Simulation summary

Within HSE03, hcp Cu is found to have a volume of 12.0 Å^3/atom. In the lab, Cu (Fm-3m) shows a volume of 11.50 Å³/atom (diffraction). MnSiO3 (C2/c) was studied in r2SCAN+U, where its volume equals 11.6 Å^3/atom. In the lab, MnSiO3 (P-1) shows a volume of 11.60 Å³/atom (diffraction). Within Stillinger-Weber (force field), HgZnTe2 (P3m1, trigonal) (-3% (11-20) biaxial strain) is found to have a volume of 29.9 Å^3/atom. MoAg2O5 (C2/c, monoclinic) was studied in DFT-r2SCAN, where its volume equals 15.3 Å^3/atom. Within DFT-r2SCAN, Ag3SiS4 (I-42m, tetragonal) is found to have a volume of 21.7 Å^3/atom. Within DFT-r2SCAN, ZnPd9Mo2 (P4/mmm, tetragonal) is found to have a volume of 14.8 Å^3/atom. CoNaHP2O7 (P1, triclinic) was studied in r2SCAN+U, where its volume equals 10.8 Å^3/atom. Within DFT-r2SCAN, InAgSeTe (R3m, rhombohedral) (-1.2% (0001) biaxial strain) is found to have a volume of 30.9 Å^3/atom. Ag3Pt (Pm-3m, cubic) was studied in MACE-MPA-0 (machine-learned potential), where its volume equals 17.2 Å^3/atom. PdTiGe (P-62m, hexagonal) (+3.6% (0001) biaxial strain) was studied in r2SCAN-L, where its volume equals 16.0 Å^3/atom. In the lab, unstrained PdTiGe (P-62m) shows a volume of 15.52 Å³/atom (293 K, diffraction). CO2 (Pnma, orthorhombic) (pressure: 2 GPa) was studied in r2SCAN+D3(BJ), where its volume equals 12.1 Å^3/atom. When CO2 (Pa-3) at ambient pressure is measured, the volume is 14.82 Å³/atom (150 K, diffraction). Nb2Sr2Se7 (Cmc21, orthorhombic) was studied in DFT-PBEsol, where its volume equals 25.6 Å^3/atom. Within DFT-r2SCAN, Cd4S3Se (I4/mmm, tetragonal) (-2% [100] uniaxial strain) is found to have a volume of 20.8 Å^3/atom. Within MS-B86bl, cubic K2GeF6 is found to have a volume of 17.5 Å^3/atom. As measured, K2GeF6 (P-3m1) has a volume of 14.13 Å³/atom (diffraction). Within DFT (LDA), Cd4SSe3 (Pm) (-1.6% biaxial strain in the (001) plane) is found to have a volume of 26.1 Å^3/atom. Within DFT-r2SCAN, Sn3Rh2NiScLa2 (Amm2, orthorhombic) is found to have a volume of 21.4 Å^3/atom.